First-principles data

monoclinic Ba$_{4}$Ti$_{3}$SnO$_{12}$ (Cm) | r2SCAN+rVV10 | formation enthalpy: -3.25 eV/atom
tetragonal HfZr$_{3}$O$_{8}$ (P-4m2), Nb replacing Zr (site 2 of 2), site fraction 1/12 | PBEsol | lattice parameter along the a axis: 3.578 Å | c: 10.31 Å | average bond length at the dopant site (4 nearest neighbors): 2.000 Å | volume change per atom: -0.339 %
α-germanium(II) selenide (Pnma), two-dimensional (2D) nanosheet, 2-layer-thick film | rev-vdW-DF2 | E$_{vac}$ − E$_{VBM}$: 4.73 eV; vs lab value: GeSe (orthorhombic layered, Pnma): surface ionisation energy = 5.48 eV (XPS)
triclinic CsSb(CO$_{3}$)F$_{2}$ (P1) | r²SCAN | atomic volume: 18.8 Å³/atom
rhombohedral potassium hexafluoroaurate(V) (KAuF$_{6}$) (R-3) | r²SCAN | net spin moment: 0.00 μB per atom
hexagonal ThIr$_{2}$C (P6$_{2}$22) | r²SCAN | volumetric mass density: 15.79 g/cm3 | decomposition energy (negative if stable): 194 meV/atom | E$_{coh}$: 7.41 eV/atom | DOS at E$_{F}$: 0.29 per eV per atom
trigonal Cs$_{2}$LiMnH$_{6}$ (P-3m1) | r²SCAN | volumetric mass density: 3.39 g/cm3 | decomposition energy (negative if stable): -22 meV/atom | E$_{coh}$: 2.32 eV/atom
rhombohedral MnRhH$_{2}$ (R-3m) | r²SCAN | net spin moment: 0.00 μB per atom
Ruddlesden-Popper Ba2PbO4 (I4/mmm) | r2SCAN+rVV10 | volumetric mass density: 7.39 g/cm3 | decomposition energy (negative if stable): -21 meV/atom | E$_{coh}$: 5.00 eV/atom; vs lab value: density = 7.34 g/cm³ (tetragonal)
cubic CaLuPd$_{2}$ (Fm-3m) | PBEsol | atomic volume: 19.9 Å³/atom
orthorhombic LaRhBi (Pnma) | r²SCAN | volumetric mass density: 10.09 g/cm3 | E$_{coh}$: 4.75 eV/atom | DOS at E$_{F}$: 0.88 per eV per atom
tetragonal LiTiF$_{4}$ (I-4m2) | r²SCAN | computed E$_{g}$^dir: 1.19 eV
Li2Pd3H3 (I4/mmm) | r²SCAN | ω$_{log}$ (r2SCAN): 46.3 meV | λ$_{L}$ (clean limit, r2SCAN): 45 nm | ξ$_{clean}$ (r²SCAN): 319 nm | relative width of the superconducting gap distribution on the Fermi surface (r2SCAN functional): 132 % | λ⟨ω²⟩ (r2SCAN): 2153 meV² | thermodynamic critical field H$_{c}$ at 0 K: 18 mT
hexagonal Al$_{2}$O(CN$_{2}$)$_{2}$ (P6$_{3}$/mmc) | r²SCAN | volumetric mass density: 2.75 g/cm3 | decomposition energy (negative if stable): 137 meV/atom | E$_{coh}$: 5.90 eV/atom
orthorhombic W$_{2}$PdB$_{2}$ (Immm) | r²SCAN | longitudinal acoustic velocity (polycrystalline average): 5.797 km/s | transverse sound velocity v$_{t}$ of the polycrystalline aggregate: 3.029 km/s | Debye temperature from elastic constants: 449.4 K
β-In2Se3 (R-3m) | r2SCAN+rVV10 | energy cost of exfoliation per unit area (ΔE$_{exf}$): 17.8 meV/Å^2